{"formula": "orthorhombic ordered Si₀.₅Sn₀.₅", "sg": "Imm2", "xc": "WC", "volume [Å^3/atom]": 28.3}
{"formula": "rhombohedral Al1 C1 Hf1 N1", "sg": "R3m", "xc": "MACE-MPA-0 (machine-learned potential)", "volume [Å^3/atom]": 10.8}
{"formula": "cubic BAs", "case": "(111)-plane biaxial strain: -1.6%", "measured": "unstrained BAs (F-43m): volume = 13.63 Å³/atom (diffraction)", "xc": "BLYP", "volume [Å^3/atom]": 14.1}
{"formula": "ScGaAl2N4", "sg": "R3m", "xc": "PET-MAD-S 1.6 (machine-learned potential)", "volume [Å^3/atom]": 9.3}